{"formula": "trigonal Be3Mn3Se4Te2", "sg": "#156", "xc": "MACE-MPA-0 (machine-learned potential)", "remark": "not the ground state", "volume per atom [Å³/atom]": 22.4}
{"formula": "tetragonal Co2NbSi2", "sg": "#139", "xc": "PET-OMat-S (machine-learned potential)", "remark": "without LO-TO splitting", "ω_max(Γ) [cm^-1]": 529}
{"formula": "monoclinic Sr2Ru2Ge2N(0 0 1) surface", "sg": "#12", "case": "outermost layer Sr, subsurface Ge", "xc": "DFT-r2SCAN", "directionally averaged tensile surface stress [N/m]": 0.8}
{"formula": "orthorhombic AgCNS", "sg": "#58", "case": "-3% (001) biaxial strain, out-of-plane dimension fixed", "xc": "DFT-PBEsol", "lowest optical phonon frequency at Γ (imaginary shown as negative) [cm^-1]": 14.43, "⟨ε∞⟩": 4.379, "orientationally averaged refractive index in the long-wavelength limit": 2.093}
{"formula": "CaMgSi2O6 diopside", "case": "holes in the valence band", "xc": "HSE06 + spin-orbit coupling", "Seebeck coefficient S at T = 900 K and doping concentration 1e+18 cm⁻³ [μV/K]": 829, "Seebeck coefficient S at T = 900 K and doping concentration 1e+19 cm⁻³ [μV/K]": 630, "Seebeck coefficient S at T = 900 K and doping concentration 1e+20 cm⁻³ [μV/K]": 432, "Seebeck coefficient S at T = 900 K and doping concentration 1e+21 cm⁻³ [μV/K]": 236}
{"formula": "tetragonal BaCu2O4", "sg": "#88", "xc": "r2SCAN+U", "ΔEf [eV per atom]": -1.38}
{"formula": "hexagonal Y5Si3", "sg": "#193", "xc": "rev-vdW-DF2", "lattice parameter a [angstrom]": 8.418, "cell length c [angstrom]": 6.331, "experiment": "a = 8.403, c = 6.303 Å"}
{"formula": "open-framework Si (Si24)", "xc": "DFT-r2SCAN", "optical permittivity ε_opt": 11.4, "vibrational part of the static dielectric constant": 0.14, "optical refractive index": 3.38, "birefringence magnitude": 0.412, "R (below Eg)": 0.295, "electronic polarisability [Å³ per formula unit]": 4.02, "experiment": "Si (Fd-3m): electronic permittivity = 11.7 (from n squared), refractive index = 3.45 (infrared)"}
{"formula": "tetragonal Ni2MnGa", "sg": "#139", "xc": "r2SCAN + spin-orbit coupling", "orbital moment of Ni for c-axis magnetisation [μ_B]": 0.035, "nickel orbital moment m_orb for S ∥ a [μ_B]": 0.024}
{"formula": "TlAgI2", "sg": "I4/mcm", "xc": "r2SCAN+rVV10", "band center ε_5p − E_VBM of occupied I states [eV]": -1.97}
{"formula": "tetragonal Fr2NaGaCl5F", "sg": "#107", "case": "under +5.4% shear between [110] and [001]", "xc": "DD-r2SCANH", "theoretical band gap [eV]": 6.35}
{"formula": "monoclinic YScFe2CGe2", "sg": "#8", "xc": "PET-OMat-S (machine-learned potential)", "remark": "without LO-TO splitting", "ω_max(Γ) [cm^-1]": 910}
{"formula": "Ti", "sg": "P6/mmm", "xc": "SG4", "⟨vF⟩ [10⁵ m/s]": 2.303}
{"formula": "Mg3ZnO4", "sg": "P4/mmm", "xc": "DFT-r2SCAN", "CBM shift per unit temperature at room temperature excluding lattice expansion [meV/K]": -0.25, "CBM ZPR (fixed lattice) [meV]": -194, "electron–phonon renormalisation of the conduction band minimum at room temperature with fixed lattice parameters [meV]": -227}
{"formula": "Mn(SCN)2", "sg": "C2/m", "case": "(11-1) surface", "xc": "r2SCAN+rVV10", "surface energy per unit area [J/m²]": 0.25}
{"formula": "quartz-type GeO2", "case": "+0.75% uniaxial deformation along [1-100]", "xc": "rigid-ion Morse (force field)", "volume per atom [Å³/atom]": 16.8, "experiment": "unstrained GeO2 (P3221): volume = 13.53 Å³/atom (diffraction)"}
{"formula": "trigonal Ni2Ga2Sn", "sg": "#164", "xc": "DFT-PBEsol", "lowest optical phonon frequency at Γ (imaginary shown as negative) [cm^-1]": 95.45, "phonon-limited in-plane resistivity ρab at room temperature [micro-ohm cm]": 12.03, "ρph(300 K) along c [micro-ohm cm]": 16.84, "electron-phonon coupling strength λ": 0.273, "electronic mean free path ℓ at room temperature [nm]": 11.62}
{"formula": "chalcopyrite AgGaSe2", "case": "at p = 6 GPa", "xc": "DFT-PBEsol", "volume per atom [Å³/atom]": 22.4, "experiment": "AgGaSe2 (I-42d) at ambient pressure: volume = 24.42 Å³/atom (diffraction)"}
{"formula": "rhombohedral PmAg3Te3", "sg": "#148", "xc": "DFT-HSE06", "volume per atom [Å³/atom]": 28.7}
{"formula": "GdHIF", "sg": "R-3m", "xc": "r2SCAN+rVV10", "ΔE_hull [meV/atom]": 41, "energy of cohesion [eV per atom]": 4.50, "ρ [g/cm³]": 6.67, "formation energy with SOC [eV per atom]": -2.252}
{"formula": "layered LiCoO2", "sg": "R-3m", "xc": "r2SCAN, Reuss's bound, as under hydrostatic pressure", "K0 [GPa]": 158, "experiment": "bulk modulus = 149.2 GPa"}
{"formula": "tetragonal TiCu8", "sg": "#139", "xc": "DFT-r2SCAN", "volume per atom [Å³/atom]": 12.0}
{"formula": "monoclinic Sc3PdSi3", "sg": "#12", "xc": "DFT-r2SCAN", "Drude plasma frequency [eV]": 2.56, "square root of the mean-square Fermi velocity [×10⁵ m/s]": 3.37, "figure of merit ρ0λ [×10⁻¹⁶ Ω m²]": 26.7, "lowest free-carrier plasma energy [eV]": 2.20, "max. plasma freq. [eV]": 3.06, "ρλ product along the best axis [×10⁻¹⁶ Ω m²]": 19.8}
{"formula": "PdPtCu2", "sg": "R3m", "xc": "DFT-r2SCAN", "volume per atom [Å³/atom]": 13.5}